DFT results

Mg5Sc4 in I4/mmm, (100) face, film thickness 9.4 Å / DFT-HSE06 / calculated energy gap 0.00 eV
W2Mo2SSe7 in P3m1, biaxially strained by +1.5% in the (0001) plane, cell otherwise fixed / HSE06@PBE / calculated energy gap 0.78 eV
C13H8BrNOS in P2_1 / DFT-HSE06 / calculated energy gap 3.37 eV
Ba5Tm8Zn4O21 in I4/m / DFT-HSE06 (remark: 4f levels left out) / calculated energy gap 4.96 eV
BaAu2SnS2Se2 in C2 / B1WC / calculated energy gap 1.58 eV
In2AlN3 in P-3m1, (0001) biaxial strain, ε = +0.8% / GLLB-SC / calculated energy gap 1.93 eV
Ba2La3Ti2Nb2O15 in P-3c1 / r2SCAN+U / calculated energy gap 0.00 eV
LuTi2Ga4 in I4/mmm, +3.6% strain applied along the [001] axis / DFT-r2SCAN / calculated energy gap 0.00 eV
KGdTeSe in R3m / DFT-HSE06 / calculated energy gap 2.08 eV
ScInCO in P6_3mc / DD-PBE0 / calculated energy gap 1.54 eV
Rh2B, (001) film, about 8 Å thick, with Pd for the outermost Rh / DFT-HSE06 / calculated energy gap 0.00 eV
chalcopyrite AgInSe2 in I-42d, cell and ions relaxed in r2SCAN+rVV10 / HSE06 with spin-orbit coupling / calculated energy gap 0.87 eV [measured: band gap 1.24 eV (single crystal, 80 K, optical absorption edge)]